First-principles data

DFT (r2SCAN) predicts that the (311) surface of Co2MnSn (Fm-3m) has a work function φ of 4.2 eV.
DFT (r2SCAN) predicts that La2Cu3Zn5 (Ibam) has a R at λ = 450 nm of 56 %, a R at λ = 550 nm of 59 %, a R at λ = 633 nm of 65 % and a R at λ = 650 nm of 66 %.
OFR2 predicts that Mo2GaC (R-3m, no. 166) (same cell size and shape as Cr2GaC) has a density of states N(E) averaged over approximately EF ± 0.2 eV of 0.884 states/eV per atom and a Fermi-surface average of vF of 3.633 10⁵ m/s.
DFT-PBEsol gives CdSe (R3m) a cell volume per atom of 28 Å³ per atom. When CdSe (P63mc) is measured, the volume is 28.05 Å³/atom (diffraction).
DFT (r2SCAN) gives the S 2p level in Cu2SiS3 (Cmc21, no. 36) (reference: 2H-TaS2, in space group 194) a core-electron binding energy (CEBE) measured from the VB top of 162.71 eV, a BE shift of 1.90 eV, an initial-state CLS of 1.23 eV and a final-state relaxation component of ΔBE of 0.67 eV.
r2SCAN+U shifted to the HSE06 gap gives RbFe3(CO3)4 (C2) a theoretical blueshift of the absorption onset from the bandgap of 0.00 eV, a photon energy at which the direct absorption coefficient reaches 10 μm⁻¹ of 3.78 eV, an absorption coefficient at 589 nm from direct transitions of 0.64 per μm and a theoretical maximum power conversion efficiency of a 0.5 μm thick solar cell from direct absorption of 19.1 %.
hybrid DFT (HSE06) predicts that Mn3Cu2IrSi6 (C2/m, no. 12) has a Debye temperature (elastic) of 355.8 K.
DFT (r2SCAN) predicts that the (01-12) face of TbMo6S8 (R-3, no. 148) (S-terminated, with half a plane of S and Mo beneath) has a Δz of surface S (positive away from the slab center) of 0.12 Å.
DFT-PBEsol predicts that Zn2SnSiAs4 (I-42m) (+1.6% biaxial strain in the (001) plane) has a lowest optical-branch frequency at the BZ center (negative for an imaginary mode) of 64.64 cm⁻¹.
DFT (r2SCAN) gives BiCuOS (P4/nmm, no. 129) a √⟨u_c²⟩ of S at 298 K of 0.099 Å and a u_rms,⊥c(S, 298 K) of 0.101 Å.
DFT (r2SCAN) gives Li4CuWO6 (C2, no. 5) an energy above the convex hull of 68 meV/atom, a cohesive energy per atom of 4.99 eV/atom, a theoretical density of 5.70 g/cm3 and a spin-orbit-corrected formation energy per atom of -2.051 eV/atom.
r2SCAN+U gives K4PaU3O12 (Im-3m, no. 229) an energy above the convex hull of 0.0 meV/atom and a theoretical density of 6.66 g/cm3.
DFT (r2SCAN) gives LaRh2Zn2 (I4/mmm, no. 139) a zinc 3d occupation number per atom of 10 and a centre of gravity of the occupied Zn 3d states with respect to the Fermi energy of -7.18 eV.
LDA+U gives double perovskite MgLa2GeO6 a lowest optical-branch frequency at the BZ center (negative for an imaginary mode) of 21.18 cm⁻¹, a mean high-frequency relative permittivity of 4.756, a directionally averaged long-wavelength refractive index of 2.181 and a double refraction (ne − no) of -0.043.
r2SCAN+rVV10 gives PbHfO3 (R-3, no. 148) a magnetic moment per atom of 0.0 μB/atom.
DFT (r2SCAN) predicts that La3Pd3In2Sn (Amm2, no. 38) has a C_abs/V of a small sphere in water (400–700 nm) of 17 μm²/μm³ and a C_abs/V of a small sphere in water (700–1350 nm) of 5.0 μm²/μm³.